Simulation summary

Compound  Symmetry  System  Theory  Remark  Result  experimental value
tetragonal Ti3Ni4Bi4  No. 121  at 300 K  r2SCAN  -  lattice thermal conductivity κ_L in the a direction 8.1 W/m·K; phonon thermal conductivity along b 8.1 W/m·K; lattice thermal conductivity along [001] 7.5 W/m·K  -
orthorhombic HfPtGe  No. 62  mobile holes (h⁺)  r2SCAN + spin-orbit coupling  The undoped crystal's own electrons and holes change the coefficient by 10 μV/K or more up to 10²⁰ per cm³ at 300 K, up to 10²¹ at 600 K and up to 10²¹ at 900 K, and the second set's often at heavier doping and lower temperature too. Those values, of which some even have their sign reversed, hang on the overlap, and on giving electrons and holes the same relaxation time. HSE06 gives these bands no gap  thermopower at 900 K for a doping level of 1e+18 cm⁻³ -23 μV/K; thermopower at 900 K for a doping level of 1e+19 cm⁻³ -21 μV/K; thermopower at 900 K for a doping level of 1e+20 cm⁻³ -7 μV/K; thermopower at 900 K for a doping level of 1e+21 cm⁻³ 74 μV/K  -
orthorhombic Nb2VSi6  No. 21  -  r2SCAN  -  unscreened plasma frequency 3.16 eV; root-mean-square Fermi velocity 3.68 ×10⁵ m/s; bulk resistivity × electron mean free path 19.9 ×10⁻¹⁶ Ω m²; ω_p,min 2.75 eV; largest principal plasma frequency 3.75 eV; ρ_0λ along the best axis 19.1 ×10⁻¹⁶ Ω m²  -
rhombohedral Rb3Ce3CrSe8  No. 166  -  r2SCAN+rVV10  -  rubidium electric field gradient (V_zz) -5.80 ×10²¹ V/m²; asymmetry parameter η of the Rb EFG tensor 0.12; size of the Rb NMR quadrupolar coupling C_Q 18.7 MHz; highest-frequency Rb NQR line 9.39 MHz; chromium electric field gradient (V_zz) -0.95 ×10²¹ V/m²; asymmetry parameter η of the Cr EFG tensor 0.00  -
orthorhombic AlBN2  No. 31  +2% biaxial strain in the (100) plane  HSE06  -  calculated minimum direct energy gap 6.071 eV  -
orthorhombic ScNiGa2  No. 63  -  r2SCAN  -  mean atomic volume 15.3 Å³/atom  volume 15.59 Å³/atom (diffraction)
Sc2HfAu  P4/mmm  -  MACE-MPA-0 (machine-learned potential)  -  bulk modulus K 82 GPa  -
LaPd5Sb  R-3  -  r2SCAN  metallic, and in good metals electrons carry most of the heat  B/G ratio 4.11; longitudinal wave velocity 4.16 km/s; shear-wave speed c_s 1.78 km/s; average elastic wave velocity v_m 2.02 km/s; θ_D 227 K; amorphous limit of the lattice thermal conductivity 0.61 W/m·K  -
tetragonal Hf2Rh2In  No. 127  -  r2SCAN  -  5p orbital population per In atom (occupied states) 2.3; mean energy of the filled indium 5p states measured from the Fermi level -3.02 eV  -
trigonal SrAs2O6  No. 162  at 600 K  r2SCAN  -  phonon frequency below which 50% of the heat is carried for a grain size of 100 nm 111 1/cm; phonon frequency below which 90% of the heat is carried for a grain size of 100 nm 383 1/cm  -
monoclinic Th(SeO3)(SeO4)  No. 14  -  r2SCAN  -  band gap E_g neglecting spin-orbit coupling (r2SCAN) 4.78 eV  -
orthorhombic Hf3Ir2CuInSb2  No. 44  (011) surface  r2SCAN  may be polar  surface energy γ 1.91 J/m²  -
tetragonal YMnGa6  No. 123  -  r2SCAN  -  DOS at the Fermi level 0.21 per eV per atom  -
AgSb2TeSe3  R-3m  -  r2SCAN+rVV10  -  interband imaginary permittivity ε″ at 3 eV 22; interband imaginary permittivity ε″ at 5 eV 6.0  -
triclinic K2BaPu3O12  No. 2  -  r2SCAN  -  electron effective mass along an axis tilted 14 degrees from [1−10] 4.2 m₀; electron effective mass along an axis tilted 18 degrees from [01−1] 16 m₀  -
monoclinic Bi2WO6  No. 12  electron transport  r2SCAN + spin-orbit coupling  -  thermopower at 600 K for a doping level of 1e+18 cm⁻³ -737 μV/K; thermopower at 600 K for a doping level of 1e+19 cm⁻³ -538 μV/K; thermopower at 600 K for a doping level of 1e+20 cm⁻³ -340 μV/K; thermopower at 600 K for a doping level of 1e+21 cm⁻³ -138 μV/K  -
trigonal LaY2S3  No. 164  -  r2SCAN  -  absorption cross section per particle volume (C_abs/V) for a small sphere immersed in water, 400 to 700 nm 61 μm²/μm³; absorption cross section per particle volume (C_abs/V) for a small sphere immersed in water, 700 to 1350 nm 3.6 μm²/μm³  -
tetragonal Pd4Au3Sb  No. 139  -  r2SCAN  -  4d orbital population per Pd atom (occupied states) 9.4; mean energy of the filled palladium 4d states measured from the Fermi level -2.80 eV; 5d orbital population per Au atom (occupied states) 9.7; mean energy of the filled gold 5d states measured from the Fermi level -4.23 eV; 5s orbital population per Sb atom (occupied states) 1.6; mean energy of the filled antimony 5s states measured from the Fermi level -10.26 eV  -
Nb10Ga6N  P-31m  -  r2SCAN  -  modulus of rigidity 111 GPa; Young's modulus 277 GPa; Poisson's coefficient ν 0.25; ρ 8.31 g/cm³; bulk modulus B 184 GPa; elastic anisotropy (universal index) 0.10  -
tetragonal ZnMnGa4Se8  No. 81  at 300 K  r2SCAN+rVV10  -  size of cubic forces relative to harmonic forces in per cent for classical thermal motion 18; 4ph percentage of the scattering rate of heat-carrying modes 8; wave-like tunneling share of κ_L in percent 1  -
tetragonal Fe3Co4Ga  No. 123  -  r2SCAN  -  modulus of rigidity 115 GPa; Young's modulus 291 GPa  -
monoclinic AgW2O2Br6  No. 8  -  HSE06  -  highest W on-site moment magnitude within atom-centered spheres 0.65 μ_B; highest O on-site moment magnitude within atom-centered spheres 0.10 μ_B  -
trigonal AgCuAl4  No. 156  (11-20) surface, 8.5 Å film  PBEsol  -  surface energy γ 1.18 J/m²  -
monoclinic Sr8CuN2  No. 12  -  r2SCAN+rVV10  -  modulus of rigidity 3.8 GPa; Young's modulus 10.2 GPa; Poisson's coefficient ν 0.35; ρ 2.82 g/cm³; bulk modulus B 11.4 GPa; elastic anisotropy (universal index) 4.6  -
tetragonal BaMn2Sn2  No. 139  +1.5% shear strain between [100] and [001]  PBEsol+DMFT  -  max. long-lived d moment (PM state) 3.763 μ_B; max. instantaneous d moment 3.853 μ_B  -
tetragonal Ba3EuI8  No. 139  -  r2SCAN + spin-orbit coupling  -  spin contribution to the magnetization 0.15 T  -
trigonal YSiBO5  No. 144  -  r2SCAN  -  averaged Y self-IFC 188 N/m; averaged Si self-IFC 766 N/m; averaged B self-IFC 512 N/m; averaged O self-IFC 355 N/m  -
MgO  Fm-3m  +1% uniaxial strain along [001]  r2SCAN  -  calculated minimum direct energy gap 5.655 eV  unstrained MgO (NaCl type, Fm-3m): band gap 8.0 eV
orthorhombic SrIrO4  No. 36  -  r2SCAN  -  nearest-neighbour bond length d(Ir–O) 1.83 Å; nearest-neighbour bond length d(Sr–O) 2.51 Å  -
orthorhombic Sr3MgO4  No. 47  -  r2SCAN+U  -  total magnetic moment per atom 0.00 Bohr magnetons per atom  -
tetragonal In14N9  No. 119  -  r2SCAN+rVV10  -  ρ 6.94 g/cm³; cohesive energy of the solid 3.57 eV per atom; total density of states (TDOS) at E_F 0.106 per eV per atom  -
AuAl2(111) contact to monolayer phosphorene  -  -  r2SCAN+rVV10  the sheet didn't stay whole  unrelaxed W_sep 0.976 J/m²; equilibrium interlayer distance d_eq 2.416 Å; WF of the contact 4.421 eV  -